dicopper antimonide [Fm-3m] by HSEsol → density of states within about 0.2 eV of the Fermi level 0.295 states/eV per atom, mean Fermi velocity 11.53 10⁵ m/s
Pm-3m BaSnO3(110) covered by F-43m TiCoSb(110) by r²SCAN+rVV10 → work of separation 2.64 J/m², shortest distance across 1.81 Å, interface dipole -0.255 eV
cobalt(II) iodate [P2_1], for T = 600 K by r2SCAN meta-GGA → lattice thermal conductivity 1.3 W/(m K), isotopically pure lattice thermal conductivity 1.3 W/(m K), lattice thermal conductivity in 100 nm grains 1.1 W/(m K), lattice thermal diffusivity 0.49 mm²/s, isochoric heat capacity 2.61 MJ/(m³ K), heat capacity weighted anharmonic linewidth percent of frequency 6.0
amorphous Ti62Pb38 oxide by r²SCAN+rVV10 (remark: a learned potential made the glass) → density 5.91 g/cm³
Mg2Pd4Zn3 [C2/m] by r2SCAN meta-GGA → resistivity times mean free path along worst axis 15.9 ×10⁻¹⁶ Ω m²
chromium selenide bromide [Pmmn] by r²SCAN+rVV10 shifted to the HSE06 gap → refractive index at long wavelengths 3.03, electronic permittivity 9.20, refractive index at 589 nm 2.54, birefringence at long wavelengths 1.165, birefringence at 589 nm 1.341, onset of direct absorption at 1 per μm 1.07 eV
AuTeCl7 [P-1] by r²SCAN+rVV10 → volume 27.8 Å³/atom [experimental value: volume 28.47 Å³/atom (diffraction)]
Sc3SnB [Pm-3m], neutral Sn vacancy, Sn-rich by r2SCAN meta-GGA → formation energy 4.47 eV
ilmenite-type ZnMnO3 by r²SCAN+U → rms displacement along one axis at 298 K (Zn) 0.077 Å, rms displacement along one axis at 298 K (Mn) 0.057 Å, rms displacement along one axis at 298 K (O) 0.072 Å
KAgGeF6 [P312] by r2SCAN meta-GGA → volume 16.7 Å³/atom
F-43m SiGe(110) covered by F-43m AlAs(110) by r²SCAN+rVV10 → work of separation 2.37 J/m², shortest distance across 2.38 Å, interface dipole -0.43 eV
CuAuS4 [P2/c] by r2SCAN meta-GGA → calculated least direct gap with spin-orbit coupling 0.53 eV